Simulation summary

WS₂ in P6̄m2, hexagonal by r2SCAN+rVV10 and r2SCAN → average LO phonon energy 46 meV
Sr₂Ag₄AuGa₃ in P4̄m2, tetragonal by r2SCAN meta-GGA → bare conduction-electron plasma energy E_p 5.18 eV, lowest of the three principal unscreened plasma energies 4.06 eV, lowest plasmon frequency 8.61 eV, localised surface plasmon Q factor (−ε_1/ε_2) for 633 nm light 1.0, solar-weighted absorptance of an optically thick sample 26 %, luminous transmittance of a 10 nm thick film 37 %
ZnBeSe₂ in P4̄m2, tetragonal by r2SCAN meta-GGA → calculated smallest valence-to-conduction band separation at the same k-point 3.01 eV
LaCoF₅ in C2/c, monoclinic by r2SCAN+U → absolute value of eQV_zz/h at the cobalt nucleus 89.9 MHz, Co NQR frequency ν_NQR (highest line) 18.4 MHz
RuCu₃Ga₅ in I4̄m2, tetragonal by r2SCAN meta-GGA → unit-cell edge length a 3.918 angstrom, lattice parameter c 18.18 angstrom, density 7.619 g/cm³, mean nearest-neighbour distance 2.420 angstrom, smallest first-neighbour distance of gallium 2.385 angstrom, first-shell Ga bond distance (max.) 3.124 angstrom
Ba₄AlNbO₈ in P2₁/c, monoclinic by r2SCAN shifted to the HSE06 gap → real part of the refractive index for E ∥ a at 589 nm 1.96, refractive index n along [010] at λ = 589 nm 1.98, refractive index along c* at a wavelength of 589 nm 1.99
CuFeBr₂Cl₂ in P1, triclinic by r2SCAN+U+rVV10 shifted to the HSE06 gap → calculated onset–gap separation (E_onset − E_gap) 0.05 eV, lowest photon energy with direct absorption coefficient α_dir ≥ 10 μm⁻¹ 2.20 eV, linear absorption coefficient (direct transitions, 589 nm) 0.00 per μm, ideal solar cell efficiency for a 0.5 μm thick absorber with direct absorption only 18.2 %
beta-Cu2V2O7 in C2/c by PBEsol+U → frequency of the strongest IR mode 755 cm-1, absolute infrared intensity of the most intense band 3519 km/mol, total intensity of the IR-active modes 11223 km/mol, ω_LO,max 1005 cm-1
CuAu₂GeTe₄ in I4̄, tetragonal by r2SCAN+rVV10 → stiffness coefficient c16 0.0 GPa
NpFe₂Ge₂ in C2/m, monoclinic by r2SCAN meta-GGA → Ge 4s PDOS per atom integrated over occupied states 1.3, centre of gravity of the occupied Ge 4s states with respect to the Fermi energy -9.24 eV, Ge 4p PDOS per atom integrated over occupied states 3.0, centre of gravity of the occupied Ge 4p states with respect to the Fermi energy -3.30 eV
AuAl in P2₁3, cubic by HISS+SOC → mean density of states in a window of roughly ±0.2 eV centred on E_F 0.155 states/eV per atom
TaAl₅ in P6₃22, hexagonal by r2SCAN meta-GGA (remark: metallic, and in good metals electrons carry most of the heat) → ratio of bulk modulus to shear modulus 1.68, longitudinal sound velocity 6.33 km/s, transverse speed of sound 3.65 km/s, mean acoustic wave velocity 4.05 km/s, Debye temp. 479 K, lower limit of lattice thermal conductivity 1.2 W/m-K
CdMn₂Cl₆ in C2/m, monoclinic by r2SCAN+U+rVV10 → E above hull 3 meV per atom, density 3.41 g/cm³
half-Heusler LuPtBi by BEEF-vdW → E_f -0.90 eV/atom
Zr2Ti2CrN5 in I4mm, (110) surface, 8.7 Å film by r2SCAN meta-GGA (remark: not the ground state) → specific surface energy 1.21 J m⁻²
HfAlNbN₃ in P3̄m1, trigonal, P-3m1 order with 0% unlike pairs by TASK → mean density of states in a window of roughly ±0.4 eV centred on E_F 0.244 states/eV per atom
V₂Co₃Ni in Cmmm, orthorhombic by r2SCAN meta-GGA → atomic volume 11.1 A^3/atom
Ir₂AsO₅ in P2₁/c, monoclinic by r2SCAN+rVV10 → E_f -0.91 eV/atom
monoclinic ferroelectric Sn₂P₂S₆ by r2SCAN meta-GGA → hole polaron coupling constant α 2.9, electron Fröhlich coupling constant 2.4
Rb₂OsBr₂Cl₄ in Fmmm, orthorhombic by r2SCAN+rVV10 → E_f -1.37 eV/atom
CsCe₂CuS₄ in Cmcm, orthorhombic by r2SCAN+rVV10 → Cs 5p PDOS per atom integrated over occupied states 6.0, VBM-referenced center of mass of the occupied Cs 5p partial DOS -8.91 eV, Ce 5d PDOS per atom integrated over occupied states 1.8, Ce 4f PDOS per atom integrated over occupied states 1.2, VBM-referenced center of mass of the occupied Ce 4f partial DOS -0.29 eV, Cu 3d PDOS per atom integrated over occupied states 9.7
ZrTaW14 in Cmmm, neutral W vacancy (site 3 of 6), 32-atom cell by r2SCAN meta-GGA → average outward relaxation of the first-neighbor shell around the defect -0.046 angstrom, greatest distance moved by any host atom 0.148 angstrom
Ag6MoF12 in R-3 by r2SCAN meta-GGA → d ln M/d ln V -2.68, bulk modulus of elasticity 40.6 GPa
orthorhombic YFeO₃ in Pnma, orthorhombic by MACE-MPA-0 (machine-learned potential) → atomic volume 11.8 A^3/atom [observed: volume = 11.19 Å³/atom (diffraction)]